Computed values

Sr2LiO2Br (space group R-3m) by r²SCAN → unit-cell edge length a 3.939 Å, c-axis lattice parameter 29.50 Å, ρ_calc 3.697 g/cm³, mean nearest-neighbor separation 2.236 Å
Ga7P2As2Sb3 (space group Cm) by r²SCAN → unit-cell edge length a 7.120 Å, b lattice parameter 4.105 Å, c-axis lattice parameter 23.67 Å
Sr5SSe4 (space group I4/mmm) by r²SCAN → unit-cell edge length a 4.406 Å, c-axis lattice parameter 31.13 Å, ρ_calc 4.319 g/cm³, mean nearest-neighbor separation 3.085 Å, minimum first-shell distance around S 3.042 Å, longest S bond length in the first coordination shell 3.116 Å
strontium azide (space group Fddd) by HSEsol → unit-cell edge length a 6.061 Å, b lattice parameter 11.463 Å, c-axis lattice parameter 11.724 Å; vs experiment: a = 6.12, b = 11.546, c = 11.826 Å (single crystal, single-crystal X-ray diffraction, on the paper's own axes)
Ir2CoNiAl4 (space group P4mm) by r²SCAN → unit-cell edge length a 2.937 Å, c-axis lattice parameter 11.65 Å, ρ_calc 10.07 g/cm³, mean nearest-neighbor separation 2.517 Å
Co4N (space group Pm-3m), at 4 GPa by r²SCAN → unit-cell edge length a 3.688 Å, ρ_calc 8.268 g/cm³, mean nearest-neighbor separation 1.997 Å, minimum first-shell distance around N 1.844 Å, longest N bond length in the first coordination shell 1.844 Å, (V − V0)/V0 -1.667 %; vs experiment: Co4N (Pm-3m) at ambient pressure: a = 3.738 Å
CsFeF3 (space group Pm-3m) by r²SCAN → unit-cell edge length a 4.246 Å; vs experiment: a = 4.283 Å (3C perovskite, X-ray diffraction)
BaCoSi (space group P4/nmm) by GGA-PBEsol → unit-cell edge length a 3.900 Å, c-axis lattice parameter 9.782 Å, ρ_calc 5.009 g/cm³, mean nearest-neighbor separation 2.582 Å, mean separation ⟨d⟩ between silicon and its 4 closest neighbors 2.244 Å
Hf2TiW3C2 (space group P3m1), +2.25% isotropic strain within the (0001) plane by r²SCAN → unit-cell edge length a 3.118 Å, c-axis lattice parameter 14.57 Å, ρ_calc 13.27 g/cm³, mean nearest-neighbor separation 2.369 Å, minimum first-shell distance around W 2.141 Å, longest W bond length in the first coordination shell 2.153 Å
Ga2AlSb3 (space group P31m), Pb substituting for Al, 1 in 6 by r²SCAN → unit-cell edge length a 7.575 Å, c-axis lattice parameter 7.174 Å, mean dopant-site bond length (CN = 4) 2.922 Å, relative change in volume per atom 2.304 %
Cs2H2Te (space group C2/c), -1% isotropic strain within the (010) plane by HSE → unit-cell edge length a 11.00 Å, b lattice parameter 6.360 Å, c-axis lattice parameter 10.87 Å, ρ_calc 3.691 g/cm³, mean nearest-neighbor separation 2.520 Å, minimum first-shell distance around Cs 3.627 Å
GeSiC (space group P3m1), at 1.5 gigapascals by r²SCAN → unit-cell edge length a 3.324 Å, c-axis lattice parameter 8.670 Å, ρ_calc 4.513 g/cm³, mean nearest-neighbor separation 1.958 Å, minimum first-shell distance around Si 1.893 Å, longest Si bond length in the first coordination shell 1.998 Å